Zr2CuGa2 (#12); r²SCAN; D(EF) 0.40 per eV per atom
ZrSnSe2S2 (#31); r2SCAN+rVV10; average Bader volume of Zr 12.8 Å^3; average Bader volume of Sn 15.8 Å^3; average Bader volume of Se 30.9 Å^3; average Bader volume of S 29.7 Å^3
CaMg3In4 (#123); r²SCAN; hyperbolic bandwidth 0.00 eV; interband ε2 averaged over 800–2500 nm 56
Cs2Sc7CCl18 (#148); r2SCAN+rVV10; V/N 24.2 Å³/atom
tetragonal Mo2B(101)/orthorhombic GdAlO3(001); r2SCAN+rVV10 (remark: this method failed a lab check: work of separation); work of separation 2.39 J m-2
LaScMgSn2 (I-4m2); r²SCAN; theoretical band gap in the presence of spin-orbit coupling 0.00 eV
Sn3SiO8 (#115), under an applied pressure of 2.5 GPa; HSE06; theoretical electronic band gap 3.04 eV
Ga4P2AsSb (#156), [1-100] axis strained uniaxially by +1%; PBEsol; V/N 22.8 Å³/atom
ScZr11N16 (#8); r²SCAN; net spin moment 0.00 Bohr magnetons per atom
BaFeGa3 (#221); r²SCAN; free-carrier plasma energy without interband screening 2.16 eV; position of the lowest plasmon resonance 12.36 eV; solar absorptance of an opaque sample 48 %; visible light transmission (VLT) through a 10 nm film 20 %; interband ε2 averaged over 800–2500 nm 17
(100) Zr4O5N2 surface (#38); r²SCAN; specific surface energy 1.20 J m-2
C12H16CdN2O8 (#12); r2SCAN+rVV10; electric field gradient Vzz at N -7.21 ×10²¹ V/m²; nitrogen electric field gradient (EFG) asymmetry parameter 0.19; N quadrupolar coupling magnitude 3.56 MHz; N NQR frequency ν_NQR (highest line) 2.84 MHz; electric field gradient Vzz at Cd -7.16 ×10²¹ V/m²; cadmium electric field gradient (EFG) asymmetry parameter 0.32
(121) Pr3Pd4Ge4 surface (#71); RPBE; ΔE_H (RPBE) -0.14 eV; RPBE adsorption energy of OH -0.82 eV; RPBE ΔΔE_ads (H − OH) 0.68 eV
film of a-Hf0.6Y0.4O1.54N0.17 on SiGe; r2SCAN with hybrid band edges (remark: a learned potential made the glass; this method failed its lab check); band offset CBM(Hf0.6Y0.4O1.54N0.17) − CBM(SiGe) 1.883 eV; band offset VBM(SiGe) − VBM(Hf0.6Y0.4O1.54N0.17) 2.455 eV
CaLa4N4 (#87); HSE06; theoretical electronic band gap 0.00 eV
La4Be5B11O27F (#1); r2SCAN+rVV10; density 4.78 g/cm3; energy above the convex hull of competing phases 16 meV per atom; crystal binding energy relative to isolated atoms 6.91 eV atom⁻¹
tetragonal SrMoO4(001)/tetragonal ZrO2(100); r2SCAN+rVV10; work of separation 0.94 J m-2; d_min (film–substrate) 2.34 angstrom; interface dipole potential step ΔV -0.05 eV
C5H10N2O6 (P21); r2SCAN+D3(BJ) (remark: doubtful: two programs disagree under rVV10); cell parameter a 6.503 angstrom; vs experiment: a = 6.641, b = 6.916, c = 9.05 Å (80 K, X-ray diffraction, on the paper's own axes)
Na6WP4 (P63mc), electrons; r2SCAN+SOC (remark: The undoped crystal's own electrons and holes change the coefficient by 10 μV/K or more up to 10¹⁸ per cm³ at 900 K, and the second set's often at heavier doping and lower temperature too. Those values hang on the gap, and on giving electrons and holes the same relaxation time. r2SCAN usually makes a gap too narrow. HSE06 gives these bands a gap of 1.80 eV); thermopower at 300 K for a doping level of 1e+18 cm⁻³ -639 μV/K; thermopower at 300 K for a doping level of 1e+19 cm⁻³ -442 μV/K; thermopower at 300 K for a doping level of 1e+20 cm⁻³ -248 μV/K; thermopower at 300 K for a doping level of 1e+21 cm⁻³ -85 μV/K
MgSnF4 (#5); r2SCAN+rVV10; intralayer electron effective mass 0.87 m0; electron DOS effective mass 5.2 m0; CB effective density of states at 300 K 3e+20 cm⁻³; spacing of the two lowest CBs 0.52 eV; effective mass (holes) 1.6 m0; hole effective mass parallel to the layers 1.1 m0
(10-10) CaCuBi surface (#186), film thickness 11.9 Å; PBEsol; avg. NN distance rNN 2.775 angstrom; film thickness (nucleus to nucleus) 10.70 angstrom; smallest interatomic separation 2.552 angstrom
(331) vacancy-ordered double perovskite dicesium tin hexaiodide surface; r²SCAN (remark: perhaps lowered by a distortion); specific surface energy 0.08 J m-2
KRhBr4 (#15); r2SCAN+rVV10; mh* (7° from c*) 3.5 m0; hole effective mass at 7 degrees from the crystallographic a direction 12 m0; hole mass along the b-axis 17 m0
BiPO4 (Cmcm); B1WC; theoretical electronic band gap 5.11 eV; vs experiment: BiPO4 (P21/c): band gap = 4.49 eV (powder, diffuse reflectance)